DFT results

According to DFT-r2SCAN, CZTS (Cu2ZnSnS4) (space group P-42c, No. 112) has a vibrational entropy (50 K) of 31.2 J/(mol K), a vibrational entropy (100 K) of 87.2 J/(mol K), a vibrational entropy (200 K) of 184.0 J/(mol K), a vibrational entropy (298 K) of 253.6 J/(mol K), a vibrational entropy (600 K) of 386.4 J/(mol K) and a vibrational entropy (1000 K) of 486.4 J/(mol K).
At the DFT-r2SCAN level, lutetium nickelate (LuNiO3) (space group Imma, No. 74) shows an energy above hull of 73 meV/atom, a cohesive energy of 5.93 eV/atom, a states at Fermi level of 0.10 per eV per atom, an unenhanced Sommerfeld coefficient of 1.15 mJ/(mol K²) and a density of 9.11 g/cm³.
According to DFT-r2SCAN, Ag2Au2Ge (space group C2/m, No. 12) has an energy above hull of 128 meV/atom, a cohesive energy of 3.23 eV/atom, a states at Fermi level of 0.26 per eV per atom, an unenhanced Sommerfeld coefficient of 3.10 mJ/(mol K²), a density of 12.79 g/cm³ and a formation energy with spin-orbit coupling of 0.065 eV/atom.
According to DFT-r2SCAN, Zr2Ir3In2 (space group R-3m) has an energy above hull of 0.0 meV/atom, a cohesive energy of 6.09 eV/atom, a states at Fermi level of 0.27 per eV per atom, an unenhanced Sommerfeld coefficient of 4.48 mJ/(mol K²), a density of 12.28 g/cm³ and a formation energy with spin-orbit coupling of -0.717 eV/atom.
According to r2SCAN+U, Tl2MnF8 (space group P-1) has an energy above hull of 85 meV/atom, a states at Fermi level of 0.06 per eV per atom, an unenhanced Sommerfeld coefficient of 1.5 mJ/(mol K²), a density of 6.59 g/cm³ and a formation energy with spin-orbit coupling of -2.199 eV/atom.
According to r2SCAN+rVV10, Ba3In2As4 (space group C2/c, No. 15) has a vibrational entropy (50 K) of 68.4 J/(mol K), a vibrational entropy (100 K) of 169.2 J/(mol K), a vibrational entropy (200 K) of 306.0 J/(mol K), a vibrational entropy (298 K) of 391.5 J/(mol K), a vibrational entropy (600 K) of 545.4 J/(mol K) and a vibrational entropy (1000 K) of 659.7 J/(mol K).
As measured, CrSi2 (P6222) has a linear thermal expansion coefficient of 12.1 10⁻⁶/K (powder, 295 to 800 K, X-ray diffraction of Dasgupta et al.), a linear thermal expansion coefficient of 9.2 10⁻⁶/K (in the basal plane, 293 to 873 K), a linear thermal expansion coefficient of 7.4 10⁻⁶/K (along c, 293 to 873 K), a Grüneisen parameter of 2 (295 K, approximate) and a heat capacity of 63.58 J/(mol K) (298.15 K). At the PET-OMAD-S (machine-learned potential) level, C40 chromium disilicide (CrSi2) shows a lowest optical phonon at the zone centre (negative if imaginary) of 192.0 cm⁻¹, a mean linear thermal expansion coefficient at 300 K of 7.837 10⁻⁶/K, a thermal expansion coefficient across the c axis at 300 K of 9.046 10⁻⁶/K, a thermal expansion coefficient along the c axis at 300 K of 5.419 10⁻⁶/K, a mean Grüneisen parameter at 300 K of 1.621 and a heat capacity at constant pressure at 300 K of 61.95 J/(mol K).
According to PET-OMAD-S (machine-learned potential), MoIr2Al (space group P4/mmm, No. 123) has a lowest optical phonon at the zone centre (negative if imaginary) of 110.1 cm⁻¹, a mean linear thermal expansion coefficient at 300 K of 7.696 10⁻⁶/K, a mean Grüneisen parameter at 300 K of 2.275, a heat capacity at constant pressure at 300 K of 93.20 J/(mol K) and an entropy at 298.15 K of 121.40 J/(mol K).
According to DFT-r2SCAN, La3Ni4In2 (space group C2/m, No. 12) has an energy above hull of 69 meV/atom, a cohesive energy of 4.30 eV/atom, a states at Fermi level of 0.63 per eV per atom, an unenhanced Sommerfeld coefficient of 13.41 mJ/(mol K²) and a density of 7.58 g/cm³.
According to r2SCAN+U, GaMoF6 (space group R-3) has an isochoric heat capacity (50 K) of 25.6 J/(mol K), an isochoric heat capacity (100 K) of 74.4 J/(mol K), an isochoric heat capacity (200 K) of 135.2 J/(mol K), an isochoric heat capacity (298 K) of 163.2 J/(mol K), an isochoric heat capacity (600 K) of 188.8 J/(mol K) and an isochoric heat capacity (1000 K) of 195.2 J/(mol K).
At the DFT-r2SCAN level, TaNi6Ga (space group P4/mmm, No. 123) shows an energy above hull of 0.0 meV/atom, a cohesive energy of 5.18 eV/atom, a states at Fermi level of 0.16 per eV per atom, an unenhanced Sommerfeld coefficient of 3.04 mJ/(mol K²), a density of 10.87 g/cm³ and a formation energy with spin-orbit coupling of -0.345 eV/atom.
According to DFT-r2SCAN, FeZn13(s) has a volume change on forming from the elements of -1.12 %, a heat of formation of -12.77 kJ/mol, an energy above competing phases of -12.7 kJ/mol, a Young's modulus of 89.7 GPa, a bulk modulus of 87 GPa and a shear modulus of 34 GPa.
According to PBEsol+DMFT, MoWO4 (space group P-421m) has an electronic heat capacity coefficient γ of 2.940 mJ/(mol K²).
At the r2SCAN+rVV10 level, K2InAs2 (space group C2/m, No. 12) shows an energy above hull of 58 meV/atom, a cohesive energy of 2.66 eV/atom, a states at Fermi level of 0.17 per eV per atom, an unenhanced Sommerfeld coefficient of 2.05 mJ/(mol K²) and a density of 3.85 g/cm³.
According to DFT-r2SCAN, MgAg4 (space group Immm, No. 71) has an energy above hull of 23 meV/atom, a cohesive energy of 2.72 eV/atom, a states at Fermi level of 0.27 per eV per atom, an unenhanced Sommerfeld coefficient of 3.20 mJ/(mol K²) and a density of 8.65 g/cm³.
According to DFT-r2SCAN, CuBe2GaSe4 (space group I-42m, No. 121) has a volume at 300 K of 19.63 Å³/atom, a density at 300 K of 4.94 g/cm³, a static bulk modulus of 75 GPa, a bulk modulus at 0 K of 74 GPa, a bulk modulus at 300 K of 72 GPa and a heat capacity at constant pressure at 300 K of 177.6 J/(mol K).